Calculated properties

orthorhombic BiPS4 [Ibca] by SCAN -> enthalpy of formation -0.3 eV atom⁻¹
K2CaCoF6 [P2/m] by r2SCAN+U -> enthalpy of formation -3.2 eV atom⁻¹
CsRb2Ge2Br7 [C2/m] by r2SCAN+rVV10 -> enthalpy of formation -1.3 eV atom⁻¹
monoclinic HfZrFe2Cu [Cc] by r2SCAN+rVV10 -> enthalpy of formation 0.1 eV atom⁻¹
TlCoF6 [R-3] by LDA (remark: doubtful: it includes the strain energy of another functional's geometry) -> enthalpy of formation -1.9 eV atom⁻¹
rhombohedral YFe3 [R-3m] by r2SCAN -> enthalpy of formation 0.0 eV atom⁻¹
orthorhombic BaRhSn4 [Cmcm] by r2SCAN -> enthalpy of formation -0.5 eV atom⁻¹
cubic La3Ru4Ge4 [I-43m] by r2SCAN -> enthalpy of formation -0.7 eV atom⁻¹
rhombohedral PdZr7W16O64 [R3] by r2SCAN -> enthalpy of formation -2.5 eV atom⁻¹
hexagonal Zr5AgBi3 [P6_3/mcm] by r2SCAN -> enthalpy of formation -0.4 eV atom⁻¹
In2CO [R-3m] by LDA -> enthalpy of formation -0.1 eV atom⁻¹
hexagonal MnCu3 [P6_3/mmc] by r2SCAN -> enthalpy of formation 0.0 eV atom⁻¹
monoclinic CrPt8Ga2 [C2/m] by r2SCAN -> enthalpy of formation -0.4 eV atom⁻¹
β-HfF4 by r2SCAN -> enthalpy of formation -4.1 eV atom⁻¹; vs measured: formation enthalpy = -461.4 kcal/mol (monoclinic, 298 K)
trigonal Sr2MnZnO2SeS [P3m1] by SOGGA (remark: doubtful: it includes the strain energy of another functional's geometry) -> enthalpy of formation -1.7 eV atom⁻¹
cubic Rb2AcOsO6 [Fm-3m] by r2SCAN -> enthalpy of formation -2.0 eV atom⁻¹
tetragonal Cu2AuTaTe4 [P-42m] by r2SCAN+rVV10 -> enthalpy of formation -0.3 eV atom⁻¹
monoclinic Ni3PtSi4 [P2_1/m] by r2SCAN -> enthalpy of formation -0.5 eV atom⁻¹
monoclinic Ce4Ni6Al23 [C2/m] by r2SCAN -> enthalpy of formation -0.5 eV atom⁻¹
trigonal Th2C [P-3m1] by r2SCAN -> enthalpy of formation -0.3 eV atom⁻¹
trigonal SrTa2O6 [P-31m] by PBEsol -> enthalpy of formation -3.1 eV atom⁻¹
tetragonal ZrCrAl5 [P4/mmm] by r2SCAN -> enthalpy of formation -0.3 eV atom⁻¹
rhombohedral Rb6IrF12 [R-3] by r2SCAN -> enthalpy of formation -2.4 eV atom⁻¹
hexagonal TiGe2 [P6_222] by r2SCAN -> enthalpy of formation -0.4 eV atom⁻¹
orthorhombic Ag2Se3 [Fdd2] by PBEsol -> enthalpy of formation 0.0 eV atom⁻¹
trigonal Ag3Sc7O12 [P-31m] by r2SCAN+rVV10 -> enthalpy of formation -3.1 eV atom⁻¹
BiSb2Se5 [C2/m] by r2SCAN+rVV10 -> enthalpy of formation -0.3 eV atom⁻¹
rhombohedral PbSnTe2 [R-3m] by r2SCAN+rVV10 -> enthalpy of formation -0.4 eV atom⁻¹
tetragonal Cs2Hg2SnI4 [I4/mmm] by r2SCAN+rVV10 -> enthalpy of formation -1.0 eV atom⁻¹
tetragonal VPd12Al3 [P4/mmm] by r2SCAN -> enthalpy of formation -0.5 eV atom⁻¹
monoclinic AuSe [C2/m] by r2SCAN -> enthalpy of formation -0.1 eV atom⁻¹; vs measured: formation enthalpy = -7.95 kJ/mol, or -0.0412 eV/atom (powder, 298.15 K, Knudsen effusion vapour pressure)
rhombohedral Ni2Cu2Zn [R-3m] by PBEsol -> enthalpy of formation 0.0 eV atom⁻¹